Simulation summary

Formula & Symmetry & System & Functional & Remark & Result & lab value \\
\hline
film of Ni₃Ga on a-ZrO₂ & - & - & r2SCAN with HSE06 band edges & a learned potential made the glass; doubtful & p-type Schottky barrier height 3.631 eV & - \\
C54 TiSi2 & Fddd & +2.4% uniaxial strain along [001] & DFT (PBEsol) & doubtful & E(ε) − E(0) 9.135 meV per atom & - \\
CaF₄Sr & #166 & Fᵢ & HSE06 hybrid DFT & - & transition level ε(0/+) measured from the VBM 0.62 eV; donor ionization energy (0/+) 8.42 eV; acceptor ionization energy (-/0) 1.86 eV; transition level ε(-/0) measured down from the CBM 7.18 eV & - \\
Ni₃Sn₄(001)/GaAs(100) & - & - & r2SCAN+rVV10 & this method failed a lab check: work of separation & work of separation (WoS) 1.67 J m-2 & - \\
H₂O₆P₂Zr & #164 & -1.6% biaxial strain in the (0001) plane & r2SCAN+D3(BJ) & - & mean atomic volume 12 Å3/atom & unstrained H2O6P2Zr (P-3m1): volume = 12.89 Å³/atom (diffraction) \\
AmB₂Ba₂O₆ & #12 & - & r2SCAN meta-GGA & - & Vzz(Ba) 10.6 ×10²¹ V/m²; Ba-site field-gradient asymmetry parameter 0.11; size of the Ba NMR quadrupolar coupling CQ 60.2 MHz; highest zero-field quadrupole resonance frequency of the Ba nuclei 30.2 MHz; Vzz(B) 2.59 ×10²¹ V/m²; B-site field-gradient asymmetry parameter 0.06 & - \\
Al₃NiPtRhZr₃ & #174 & - & r2SCAN meta-GGA & - & bulk modulus K 158 GPa & - \\
Br₂GeI & #12 & at 2 GPa & HSE06+D3 & - & calculated Eg (direct) 3.269 eV; hole effective mass (harmonic mean over directions) 1.761 m₀ & - \\
AlCoRuV & #99 & - & PBEsol+DMFT & - & long-time d-shell moment in the paramagnet (maximum over sites) 0.468 Bohr magnetons; max. instantaneous d moment 1.832 Bohr magnetons; quasiparticle mass enhancement 1/Z 1.589 & - \\
AgCrF₂Te & #123 & - & HSE06 hybrid DFT & - & calculated band gap 0.0 eV & - \\
Cu(100)/LiCl(100) & - & - & r2SCAN+rVV10 & - & shortest nearest-neighbour distance across the interface 2.68 angstrom; interfacial dipole energy 1.18 eV & - \\
FeHf₂Pt & #123 & - & r2SCAN meta-GGA & - & Fermi-level density of states g(EF) in the presence of SOC 0.58 per eV per atom; SOC-corrected cohesive energy 6.08 eV atom⁻¹ & - \\
In₆Se₇ & #11 & at 300 K & r2SCAN+rVV10 & - & phonon thermal conductivity in the a direction inside one 100 nm grain 0.45 W/mK; b-axis κph within one 100 nm crystallite 0.79 W/mK; c-axis κph within one 100 nm crystallite 0.35 W/mK & - \\
cooperite (platinous sulfide) & - & -2.4% biaxial strain in the (110) plane, other dimensions held & GFN1-xTB (tight binding) & doubtful: it relaxed to a cell whose proportions differ from the given one's by over 8% & min. optical phonon freq. at Γ (imag. as negative) 76.51 cm⁻¹ & - \\
Bi₂CuNi & #164 & - & r2SCAN meta-GGA & - & Ni 3d contribution to N(EF) in states per eV per Ni atom 0.40; Cu 3d contribution to N(EF) in states per eV per Cu atom 0.10; Bi 6s contribution to N(EF) in states per eV per Bi atom 0.039; Bi 6p contribution to N(EF) in states per eV per Bi atom 0.40 & - \\
tristrontium diarsenide & #122 & - & r2SCAN+rVV10 & - & me* in the ab plane 0.26 m₀; me*[001] 0.19 m₀ & - \\